Crystal; Space group; System; Functional; Remark; Volume [Å³/atom]; experiment
La3PdGa5O14; P321; -; DFT-r2SCAN; -; 13.2; -
Y2Cu(SO4)2(TeO3)2; P-1, No. 2; -; r2SCAN+U; -; 13.4; volume = 13.27 Å³/atom (298 K, diffraction)
LuNi5; P6/mmm; -; PET-OMat-S (machine-learned potential); -; 13.2; volume = 13.39 Å³/atom (diffraction)
LaNi3Zn2; P6/mmm, No. 191; -; DFT-r2SCAN; -; 15.2; -
Gd4MgRu; F-43m, No. 216; -; DFT-r2SCAN; -; 27.7; -
Sr2CdSbP; Cmc21; -; DFT-r2SCAN; -; 30.5; -
SbGaAlAs3; C2221, No. 20; -; DFT-r2SCAN; -; 25.3; -
Ta2MoWN2; P21/m, No. 11; -; DFT-r2SCAN; -; 12.4; -
Mg2V2Zr; I4/mmm, No. 139; -; DFT-HSE06; "not the ground state; doubtful"; 18.1; -
RbCdSbBr3Cl3; P1, No. 1; under uniaxial strain of +0.8% in the [100] direction; PET-OMat-S+D3(BJ) (machine-learned potential); -; 33.5; -
Co5RhAl6; Cmmm, No. 65; -; DFT-r2SCAN; -; 11.8; -
LaYO2; R-3m, No. 166; -; DFT-r2SCAN; -; 20.9; -
YScHfSe5; C2/m, No. 12; -; r2SCAN+rVV10; -; 25.7; -
Ho6Cu2In; Immm, No. 71; -; DFT-r2SCAN; -; 25.6; -
Al7As4Sb3; R3, No. 146; under uniaxial strain of +0.8% in the [0001] direction; MACE-MPA-0 (machine-learned potential); -; 25.9; -
GaN (gallium nitride); R3m, No. 160; -; DFT-PBEsol; -; 11.4; GaN (P63mc): volume = 11.52 Å³/atom (diffraction)